First-principles data

compound & symmetry & measured & theory & result \\
\hline
U2ZrS6 & C2/m & - & r²SCAN+rVV10 & volume magnetization μ_0M 0.20 T \\
Rb2MgUTe4 & P2/m & - & r²SCAN+rVV10 & volume magnetization μ_0M 0.081 T; spin polarization at the Fermi level 100 % \\
CaSc & P4/nmm, No. 129 & - & r2SCAN & volume magnetization μ_0M 0.081 T; spin polarization at the Fermi level -52 % \\
C13H11CoNO6 & P-1 & - & r²SCAN+rVV10 & volume magnetization μ_0M 0.12 T \\
Hf6Co5Pt & Cmmm & - & r2SCAN & volume magnetization μ_0M 0.37 T; spin polarization at the Fermi level 43 % \\
Rb2Sc2PaTe6 & C2/m, No. 12 & - & r²SCAN+rVV10 & volume magnetization μ_0M 0.028 T \\
Na2Pa2Te5 & Cmce, No. 64 & - & r²SCAN+rVV10 & volume magnetization μ_0M 0.084 T \\
MnGa2Al6 & P-62m, No. 189 & - & r2SCAN & volume magnetization μ_0M 0.22 T; spin polarization at the Fermi level 0.0 % \\
Ti2PdC & R3m, No. 160 & - & r2SCAN & volume magnetization μ_0M 0.086 T; spin polarization at the Fermi level 29 % \\
Cs2KCr2Br7 & I4/mmm & - & r²SCAN+U+rVV10 & volume magnetization μ_0M 0.24 T; spin polarization at the Fermi level 100 % \\
C15 LuFe2 & Fd-3m, No. 227 & saturation moment per atom = 0.95 μB (lower end of the range 2.85-3.00 quoted from two earlier measurements) & r2SCAN & volume magnetization μ_0M 0.92 T; spin polarization at the Fermi level -74 % \\
Pd5Pt5Au2 & P-1, No. 2 & - & r2SCAN & volume magnetization μ_0M 0.17 T; spin polarization at the Fermi level -20 % \\
Rb2InTiCl6 & P21/c, No. 14 & - & r²SCAN+U+rVV10 & volume magnetization μ_0M 0.039 T \\
Ti5CoSn3 & P63/mcm, No. 193 & - & r2SCAN & volume magnetization μ_0M 0.026 T; spin polarization at the Fermi level 0.0 % \\
GaTiSnCl6 & C2, No. 5 & - & r²SCAN+U+rVV10 & volume magnetization μ_0M 0.047 T \\
Pd5Au & C2/m & - & r2SCAN & volume magnetization μ_0M 0.21 T; spin polarization at the Fermi level -66 % \\
erythrite (Co3(AsO4)2·8H2O) & - & - & r²SCAN+U+rVV10 & volume magnetization μ_0M 0.11 T \\
K7N12Cl & R-3, No. 148 & - & r2SCAN & volume magnetization μ_0M 0.17 T; spin polarization at the Fermi level 100 % \\
SrCr(PO4)2 & P-1, No. 2 & - & r²SCAN+U & volume magnetization μ_0M 0.15 T \\
pyrochlore Gd2Mn2O7 & - & - & r²SCAN+U & volume magnetization μ_0M 1.86 T \\
K2MgPuS4 & P2/m & - & r2SCAN & volume magnetization μ_0M 0.24 T \\
KAg2CeI6 & R-3, No. 148 & - & r²SCAN+U & volume magnetization μ_0M 0.026 T \\
MnNi7 & Fm-3m, No. 225 & - & r2SCAN & volume magnetization μ_0M 1.15 T; spin polarization at the Fermi level -67 % \\
Mg3TcN4 & Pmn21, No. 31 & - & r2SCAN & volume magnetization μ_0M 0.11 T; spin polarization at the Fermi level 100 % \\
Sc4Co3In & P4/mmm & - & r2SCAN & volume magnetization μ_0M 0.12 T; spin polarization at the Fermi level 41 % \\
Sr3Ni2 & Cmmm, No. 65 & - & r2SCAN & volume magnetization μ_0M 0.021 T; spin polarization at the Fermi level -30 % \\
EuCd2P2 & P-3m1, No. 164 & saturation moment per atom = 1.38 μB (trigonal CaAl2Si2-type, 1.8 K, magnetometry) & r2SCAN & volume magnetization μ_0M 0.70 T \\
K2CuPt2O6 & C2/m, No. 12 & - & r²SCAN+U & volume magnetization μ_0M 0.076 T \\
CeCuGe & P63/mmc, No. 194 & saturation moment per atom = 0.4 μB (powder, 4.2 K, magnetization to 35 T extrapolated to zero field) & r2SCAN & volume magnetization μ_0M 0.19 T; spin polarization at the Fermi level 79 % \\
EuYAgTe3 & Cmcm, No. 63 & - & r²SCAN+rVV10 & volume magnetization μ_0M 0.46 T \\
EuAl4 & I4/mmm, No. 139 & saturation moment per atom = 1.36 μB (tetragonal BaAl4-type, single crystal, in a saturating field, 2 K, magnetisation versus field) & r2SCAN & volume magnetization μ_0M 0.78 T; spin polarization at the Fermi level 20 % \\
K2Ca2NpO6 & C2/m, No. 12 & - & r2SCAN & volume magnetization μ_0M 0.062 T \\